Simulation summary

DFT (PBEsol) gives Y2Co4SiGeAs2 in Amm2 a bulk modulus of 140 GPa.

DFT (r2SCAN) gives Cu<sub>2</sub>AgAu<sub>6</sub> in C2/m, #12 a bulk modulus of 147 GPa.

DFT (r2SCAN) predicts that V<sub>12</sub>CuGe<sub>3</sub> in Pmmm, #47 has a bulk modulus of 164 GPa.

MACE-MPA-0 (machine-learned potential) predicts that KLaTa<sub>2</sub>O<sub>6</sub> in Fm-3m, #225 has a bulk modulus of 195 GPa.

DFT (r2SCAN) predicts that AuSn in Fm-3m has a bulk modulus of 82 GPa.

PET-OMAD-S (machine-learned potential) gives ScInN2 in Pmn21 a bulk modulus of 136 GPa.

DFT (r2SCAN) predicts that PdSbAs in P2<sub>1</sub>3, #198 has a bulk modulus of 108 GPa.

MACE-MPA-0 (machine-learned potential) gives AgCu<sub>2</sub> in Cmcm, #63 a bulk modulus of 106 GPa.

hybrid DFT (HSE06) gives Y<sub>6</sub>ZnAg in I4/mmm, #139 a bulk modulus of 44 GPa.

DFT (r2SCAN) predicts that ordered ScIn<sub>0.8</sub>Al<sub>0.2</sub> in P4/mmm, #123 has a bulk modulus of 74 GPa.

DFT (r2SCAN) predicts that Mg3Pt4Sn in I4/mmm has a bulk modulus of 147 GPa.

SevenNet-l3i5 (machine-learned potential) gives KNa<sub>3</sub>Ag<sub>2</sub>SbBi in Pm, #6 a bulk modulus of 22 GPa.

DFT (r2SCAN) gives Cr<sub>8</sub>ZnAl<sub>3</sub> in P4/mmm, #123 a bulk modulus of 111 GPa.

SevenNet-0 (machine-learned potential) gives PtNiGe<sub>2</sub>Si<sub>2</sub> in R-3m, #166 a bulk modulus of 127 GPa.

DFT (r2SCAN) gives Y4IrAl3 in Pmm2 a bulk modulus of 70 GPa.

r2SCAN+rVV10 predicts that KPtVS<sub>4</sub> in P4<sub>2</sub>/mnm, #136 has a bulk modulus of 24 GPa.

DFT (r2SCAN) predicts that V3B7 in P6/m has a bulk modulus of 274 GPa.

DFT (r2SCAN) predicts that LaAg<sub>3</sub>S<sub>3</sub> in R-3, #148 has a bulk modulus of 59 GPa.

r2SCAN+rVV10 predicts that cesium magnesium triiodide in P6<sub>3</sub>/mmc, #194 has a bulk modulus of 15 GPa.

DFT (r2SCAN) predicts that ScCo<sub>2</sub>RuC in P4/mmm, #123 has a bulk modulus of 204 GPa.

DFT (r2SCAN) gives fcc palladium monohydride a bulk modulus of 188 GPa. In experiments on it, the bulk modulus is 159 GPa (X-ray diffraction to 100 GPa).

DFT (r2SCAN) predicts that KBa4Sb3O in I4/mcm has a bulk modulus of 27 GPa.

DFT (r2SCAN) gives Sc<sub>3</sub>NiZn<sub>2</sub> in P4/mmm, #123 a bulk modulus of 92 GPa.

DFT (r2SCAN) predicts that GdRu<sub>2</sub>B<sub>2</sub> in Fddd, #70 has a bulk modulus of 189 GPa.